## Rb<sub>3</sub>K<sub>2</sub>TlBr<sub>6</sub> [C2/m]
r²SCAN+rVV10 results
energy offset between the first and second valence bands: 0.65 eV

## Pb<sub>2</sub>NiAsO<sub>6</sub> [I4/mmm]
PBE+U results
magnetization M: 0.00 Bohr magnetons per atom

## MnAlSi [Pnma], electrons as charge carriers
r²SCAN + SOC results
remark: The undoped crystal's own electrons and holes change the coefficient by 10 μV/K or more up to 10¹⁸ per cm³ at 600 K and up to 10¹⁹ at 900 K, and the second set's often at heavier doping and lower temperature too. Those values hang on the gap, and on giving electrons and holes the same relaxation time
thermopower at 600 K for a doping level of 1e+18 cm⁻³: -729 uV/K
thermopower at 600 K for a doping level of 1e+19 cm⁻³: -582 uV/K
thermopower at 600 K for a doping level of 1e+20 cm⁻³: -385 uV/K
thermopower at 600 K for a doping level of 1e+21 cm⁻³: -196 uV/K

## SiGe (Ge fraction 0.46875)/Ge interface (substrate: Si<sub>0.75</sub>Ge<sub>0.25</sub>(001))
HSE06 + SOC results
CBO (Ge − Si<sub>0.53125</sub>Ge<sub>0.46875</sub>): 0.227 eV
VBO (Si<sub>0.53125</sub>Ge<sub>0.46875</sub> − Ge): -0.564 eV
calculated E<sub>g</sub>(Si<sub>0.53125</sub>Ge<sub>0.46875</sub>): 0.920 eV
calculated E<sub>g</sub>(Ge): 0.583 eV

## Cd<sub>31</sub>SnSe<sub>24</sub>S<sub>8</sub> [Cm]
HSEsol results
calculated energy gap including spin-orbit interaction: 1.48 eV
ρ: 5.50 g/cm3
formation energy with respect to competing phases: 23 meV/atom

## HfNi<sub>12</sub>Ga<sub>3</sub> [P4/mmm]
r²SCAN results
elastic stiffness C11: 286 GPa
elastic stiffness C12: 153 GPa
elastic stiffness C13: 166 GPa
elastic stiffness C33: 272 GPa
elastic stiffness C44: 131 GPa
elastic stiffness C66: 122 GPa

## InGaS2 [I4/mcm]
r²SCAN results
electron occupation of the 3p subshell per sulfur atom: 4.6
occupied S 3p band center relative to the Fermi level: -3.43 eV

## YSc<sub>2</sub>Al<sub>2</sub>N<sub>5</sub> [R3m]
LAK results
ΔH<sub>f</sub>: -1.59 eV atom⁻¹

## C14 MgZn<sub>2</sub>
r²SCAN results
electron-phonon interaction constant λ<sub>el</sub>-ph: 0.31
proportion of the total e-ph coupling strength λ carried by the three lowest-lying branches: 18 %
T<sub>c</sub>: 0.00 K
superconducting Tc from anisotropic theory: 0.00 K
electronic specific heat coefficient γ including electron-phonon enhancement: 2.1 mJ/(K² mol of formula units)
sum of the spin-up and spin-down DOS at the Fermi energy: 0.23 per eV per atom

## CmCoH<sub>4</sub> [Cmcm]
r²SCAN results
c-axis hole mass m<sub>h</sub>,c: 0.40 m₀
hole effective mass along the a axis: 0.78 m₀
b-axis hole mass m<sub>h</sub>,b: 1.6 m₀

## bixbyite In2O3 [Ia-3], C on O's site next to interstitial H
PBE0 results
remark: C_O–H_i(+7) may not be converged; the host may rearrange around C_O–H_i(+5); C_O–H_i(+5) may not be converged
trap level E<sub>t</sub> − E<sub>v</sub> (+5/+7): 1.52 eV

## ordered Ga<sub>0.2</sub>Al<sub>0.8</sub>P [Imm2], aluminum vacancy, site 4d at 0 0.4 0
HSE results
remark: further charges may be stable
trap level E<sub>t</sub> − E<sub>v</sub> (-3/-2): 1.63 eV

## Rb<sub>3</sub>LiPa<sub>3</sub>S<sub>8</sub> [R-3m]
r²SCAN+rVV10 results
E<sub>hull</sub>: 76 meV/atom
cohesive energy E<sub>c</sub>: 5.03 eV atom⁻¹
ρ: 4.61 g/cm3
formation energy per atom including spin-orbit coupling: -1.739 eV atom⁻¹

## CsTlSc<sub>2</sub>Br<sub>8</sub> [R-3]
r²SCAN+rVV10 shifted to the HSE06 gap results
absorption threshold for vertical transitions at α = 1 μm⁻¹: 4.79 eV
calculated absorption onset energy minus bandgap: 0.12 eV
absorption threshold for vertical transitions at α = 10 μm⁻¹: 4.79 eV
optical absorption coefficient for vertical transitions at a wavelength of 589 nm: 0.00 per μm
ideal solar conversion efficiency of a 0.5 micron thick PV cell without phonon-assisted absorption: 0.0 %

## Ti<sub>5</sub>NbMn<sub>4</sub> [P4/mmm]
r²SCAN results
electronic density of states at the Fermi level N(E<sub>F</sub>): 0.86 per eV per atom

## Eu2SiO3Cl2 [I4/m]
r²SCAN and HSE06 results
low-frequency dielectric constant: 9.3

## ordered NbTe<sub>1.5</sub>Se<sub>1.5</sub> [Pm]
rev-vdW-DF2 results
volume: 24.3 Å^3/atom

## TaCo4Al3 [I4/mmm]
r²SCAN + SOC results
spin-only magnetisation: 0.27 T

## GaBi [P21/m]
r²SCAN+rVV10 results
electric field gradient V<sub>zz</sub> at Ga: -2.84 ×10²¹ V/m²
Ga-site field-gradient asymmetry parameter: 0.28
Ga NQCC (absolute value): 11.7 MHz
highest Ga NQR frequency: 5.95 MHz
electric field gradient V<sub>zz</sub> at Bi: 19.1 ×10²¹ V/m²
Bi-site field-gradient asymmetry parameter: 0.48

## amorphous SiO2, Bi on Si's site, mean over sites
r²SCAN results
remark: the same calculation in HSE06 failed its lab check; a learned potential made the glass
trap level E<sub>t</sub> − E<sub>v</sub> (0/+1): 0.81 eV
trap level E<sub>t</sub> − E<sub>v</sub> (-1/0): 2.05 eV
trap level E<sub>t</sub> − E<sub>v</sub> (-2/-1): 6.69 eV

## Ca5MgZn4 [P4/mmm]
r²SCAN results
remark: metallic, and in good metals electrons carry most of the heat
B/G ratio: 1.48
v<sub>l</sub>: 4.52 km s⁻¹
v<sub>t</sub>: 2.69 km s⁻¹
Debye sound velocity v<sub>D</sub>: 2.98 km s⁻¹
Debye temperature (Θ<sub>D</sub>): 301 K
κ<sub>L</sub>,min: 0.63 W/(m·K)

## CaZn<sub>3</sub>S<sub>2</sub>Se<sub>2</sub> [Amm2]
GGA-PBEsol results
lowest zone-centre optic mode frequency (negative when imaginary): -38.07 cm^-1

## thallium tetrachlorozincate [Pnma], (001)-oriented surface
r²SCAN+rVV10 results
specific surface energy: 0.16 J/m2

## PbPtO4 [P2/m]
r²SCAN results
volume: 12.3 Å^3/atom

## Ta<sub>5</sub>Pt<sub>3</sub> [Cmmm]
r²SCAN results
CIE 1976 lightness: 82
CIE a*: -2
color parameter b*: 7
CIELAB chroma: 7

## Fe2IrB [Cmcm]
r²SCAN results
magnetisation μ<sub>0M</sub>: 1.52 T
spin polarisation P(E<sub>F</sub>): -28 %

## TiRhSn [Cm]
r²SCAN results
elastic stiffness C44: 60.4 GPa
elastic stiffness C55: 54.1 GPa
elastic stiffness C66: 53.3 GPa
elastic stiffness C15: 30.2 GPa
elastic stiffness C25: 5.7 GPa
elastic stiffness C35: 10.6 GPa

## sodium cyanate [Cm], no spin
r²SCAN results
ρ: 1.96 g/cm3
cohesive energy E<sub>c</sub>: 5.12 eV atom⁻¹

## PbCdSn<sub>2</sub>Sb<sub>4</sub> [I-4]
r²SCAN results
volume: 38.0 Å^3/atom

## C<sub>15</sub>H<sub>12</sub>ClN<sub>3</sub>O [P-1]
r²SCAN+rVV10 results
first-neighbor distance r(C–H): 1.08 Å
first-neighbor distance r(C–O): 1.22 Å
smallest nitrogen–nitrogen separation d<sub>min</sub>: 1.30 Å
first-neighbor distance r(C–N): 1.36 Å
smallest carbon–carbon separation d<sub>min</sub>: 1.38 Å
first-neighbor distance r(C–Cl): 1.74 Å

## FeTh<sub>2</sub>N<sub>3</sub> [Immm]
r²SCAN results
magnetization M: 0.00 Bohr magnetons per atom

## AgSbS<sub>16</sub>F<sub>6</sub> [C2/c]
PET-OMAD-S+D3(BJ) (machine-learned potential) results
volume: 19.8 Å^3/atom
measured: volume = 21.92 Å³/atom (diffraction)